Formula, Symmetry, Case, Functional, Volume per atom [Å^3/atom], experiment
L12 CoPt₃, -, -0.75% uniaxial deformation along [110], r²SCAN, 14.4, unstrained CoPt3 (Pm-3m): volume = 14.06 Å³/atom (diffraction)
TlPdIO₆, "P312, No. 149", -, r²SCAN, 16.1, -
Pd6ZnBi, P4/mmm, -, r²SCAN, 15.9, -
Cu₂V₂Se₃S₃, "Pm, No. 6", -, GGA-PBEsol, 17.6, -
Li₂HOCl, "P4mm, No. 99", -, rVV10, 11.6, -
In₄BiSb₃, "I4mm, No. 107", -, r2SCAN+D3(BJ), 29.3, -
Sb2S1.5Se1.5, Pnma, random alloy, r2SCAN+rVV10, 26.4, -
Sm₂O₂Se, "P3̄m1, No. 164", -, SevenNet-l3i5 (machine-learned potential), 18.9, volume = 18.36 Å³/atom (diffraction)
PbAl₂ZrO₆, "R32, No. 155", -, r2SCAN+rVV10, 10.4, -
Ca₂LaN₂, "R3̄m, No. 166", -, GGA-PBEsol, 21.6, -
Ba₂InSn₈, "P1̄, No. 2", -, r²SCAN, 31.9, -
Ti4Rh3Pd2, C2/m, -, r²SCAN, 15.0, -
C₁₃H₁₃NO₅, "Pc, No. 7", -, r2SCAN+rVV10, 9.2, -
Li₂Mg₂Rh₂InGa, "P4̄m2, No. 115", -, r²SCAN, 15.3, -
rock-salt ZrN, Fm-3m, -, B3LYP, 12.2, volume = 11.99 Å³/atom (diffraction)
Mg₃SSe₂, "Immm, No. 71", P = 5 GPa, PET-MAD-S 1.6 (machine-learned potential), 18.3, -
HfAg, "P4/nmm, No. 129", -, LDA, 18.2, -
Zr₂CrFe₃, "P6₃/mmc, No. 194", -, r²SCAN, 15.0, -
Hf₄CN₂, "C2/m, No. 12", -, r²SCAN, 13.6, -
NdAlBi₂, "I4₁22, No. 98", -, r2SCAN+rVV10, 28.6, -
PrCuSb₂, "P4/nmm, No. 129", -, r²SCAN, 24.3, -
CaAg2Si2, I4/mmm, -, HSEsol, 18.6, -
SrMgAu₅, "I4̄m2, No. 119", -, r²SCAN, 20.2, -
trigonal bismuth phosphate, -, -, r²SCAN, 15.3, volume = 15.08 Å³/atom (diffraction)
C₆H₈N₈O₈, "C2/m, No. 12", P = 1.5 GPa, PET-OMAD-S+D3(BJ) (machine-learned potential), 8.7, "C6H8N8O8 (C2/m) at ambient pressure: volume = 9.69 Å³/atom (294 K, diffraction)"
ZnMn₂CrO₆, "R3, No. 146", under biaxial strain of +0.75% in the (0001) plane, GGA-PBEsol, 9.6, -
Cs2Rb2TeSe, P21/m, -, MACE-MPA-0+D3(BJ) (machine-learned potential), 49.2, -
TlHSe, "P1̄, No. 2", -, HSE06+D3, 26.1, -
TiMoGe, "Pmmn, No. 59", -, r²SCAN, 15.9, -
PbSn₁₁S₂₄, "R3̄, No. 148", -, HSE06+D3, 21.9, -
CdI2-type silicon disulfide, -, under biaxial strain of +1.5% in the (0001) plane, MACE-MPA-0+D3(BJ) (machine-learned potential), 18.6, unstrained SiS2 (I-42d): volume = 21.34 Å³/atom (diffraction)
Ba₃Ca₂As₄, "C2/m, No. 12", -, PET-MAD-S 1.6 (machine-learned potential), 32.9, -